Computed values

We ran r²SCAN on orthorhombic B1 O4 Sc1 Sr1 (space group Pnma) (at 300 K) and found that its lattice thermal conductivity κ<sub>L</sub> is 5.4 W/(m K), its lattice thermal conductivity without isotope scattering is 5.5 W/(m K), its lattice thermal conductivity at a grain size of 100 nm is 4.1 W/(m K), its lattice component of thermal diffusivity is 2.3 mm²/s, its volumetric heat capacity at constant volume is 2.31 MJ/(m³ K) and its anharmonic linewidth/frequency (heat-capacity-weighted, %) is 2.0.

We ran r²SCAN on tetragonal Ge1 N4 Si1 Zn2 (space group I-42m) (at 300 K) and found that its lattice thermal conductivity κ<sub>L</sub> is 60 W/(m K), its lattice thermal conductivity without isotope scattering is 68 W/(m K), its lattice thermal conductivity at a grain size of 100 nm is 18 W/(m K), its lattice component of thermal diffusivity is 23 mm²/s, its volumetric heat capacity at constant volume is 2.59 MJ/(m³ K) and its anharmonic linewidth/frequency (heat-capacity-weighted, %) is 0.55.

We ran r²SCAN+U on rhombohedral Ba1 Mn1 O8 S2 (space group R-3) (at 600 K) and found that its κ<sub>L</sub> along a is 1.3 W/(m K), its lattice thermal conductivity along the b axis is 1.3 W/(m K) and its κ<sub>L</sub> along c is 1.0 W/(m K).

We ran r²SCAN+rVV10 on orthorhombic Au1 La1 Te2 (space group Pbcm) (at 300 K) and found that its lattice thermal conductivity κ<sub>L</sub> is 1.2 W/(m K), its lattice thermal conductivity without isotope scattering is 1.2 W/(m K), its lattice thermal conductivity at a grain size of 100 nm is 0.95 W/(m K), its lattice component of thermal diffusivity is 0.87 mm²/s, its volumetric heat capacity at constant volume is 1.39 MJ/(m³ K) and its anharmonic linewidth/frequency (heat-capacity-weighted, %) is 2.5.

We ran r²SCAN on KYW2O8 (space group C2/c) (at 300 K) and found that its lattice thermal conductivity κ<sub>L</sub> is 2.6 W/(m K), its lattice thermal conductivity without isotope scattering is 2.6 W/(m K), its lattice thermal conductivity at a grain size of 100 nm is 2.1 W/(m K), its lattice component of thermal diffusivity is 1.1 mm²/s, its volumetric heat capacity at constant volume is 2.38 MJ/(m³ K) and its anharmonic linewidth/frequency (heat-capacity-weighted, %) is 2.0. As measured, KYW2O8 (C2/c) has a thermal conductivity of 3.3 W/(m K) (295 K).

We ran r²SCAN on tetragonal Bi1 Hf2 In1 Pt2 (space group I-42d) (at 600 K) and found that its lattice thermal conductivity κ<sub>L</sub> is 4.2 W/(m K), its lattice thermal conductivity without isotope scattering is 4.2 W/(m K), its lattice thermal conductivity at a grain size of 100 nm is 2.8 W/(m K), its lattice component of thermal diffusivity is 2.3 mm²/s, its volumetric heat capacity at constant volume is 1.87 MJ/(m³ K) and its anharmonic linewidth/frequency (heat-capacity-weighted, %) is 1.1.

When monoclinic La1 Mn1 O6 Sr1 Ta1 (space group Pc) (at 600 K) is calculated with r²SCAN+U, the lattice thermal conductivity κ<sub>L</sub> is 1.8 W/(m K), the lattice thermal conductivity without isotope scattering is 1.8 W/(m K), the lattice thermal conductivity at a grain size of 100 nm is 1.6 W/(m K), the lattice component of thermal diffusivity is 0.61 mm²/s, the volumetric heat capacity at constant volume is 2.95 MJ/(m³ K) and the anharmonic linewidth/frequency (heat-capacity-weighted, %) is 7.2.

We ran r²SCAN on hexagonal N2 Se1 Zr2 (space group P6<sub>3</sub>/mmc) (at 600 K) and found that its lattice thermal conductivity κ<sub>L</sub> is 8.7 W/(m K), its lattice thermal conductivity without isotope scattering is 9.1 W/(m K), its lattice thermal conductivity at a grain size of 100 nm is 6.7 W/(m K), its lattice component of thermal diffusivity is 3.4 mm²/s, its volumetric heat capacity at constant volume is 2.54 MJ/(m³ K) and its anharmonic linewidth/frequency (heat-capacity-weighted, %) is 2.1.

When trigonal In2 Te4 V1 (space group P-3m1) (at 300 K) is calculated with r²SCAN+rVV10, the κ<sub>L</sub> along a is 8.1 W/(m K), the lattice thermal conductivity along the b axis is 8.1 W/(m K) and the κ<sub>L</sub> along c is 1.1 W/(m K).

When monoclinic K1 La2 O6 Ta1 (space group C2/m) (at 600 K) is calculated with r²SCAN, the κ<sub>L</sub> along a is 2.2 W/(m K), the lattice thermal conductivity along the b axis is 2.5 W/(m K) and the κ<sub>L</sub> along c is 1.8 W/(m K).

We ran r²SCAN on B2 VRu (space group Pm-3m) (at 300 K) (remark: metallic, and in good metals electrons carry most of the heat; the lattice part leaves out scattering by electrons, so may be too high) and found that its lattice thermal conductivity κ<sub>L</sub> is 16 W/(m K), its lattice thermal conductivity without isotope scattering is 17 W/(m K), its lattice thermal conductivity at a grain size of 100 nm is 13 W/(m K), its lattice component of thermal diffusivity is 5.6 mm²/s, its volumetric heat capacity at constant volume is 2.89 MJ/(m³ K) and its anharmonic linewidth/frequency (heat-capacity-weighted, %) is 1.1.

We ran r²SCAN on beta-sodium metagallate (at 300 K) and found that its κ<sub>L</sub> along a is 8.0 W/(m K), its lattice thermal conductivity along the b axis is 10 W/(m K) and its κ<sub>L</sub> along c is 9.8 W/(m K).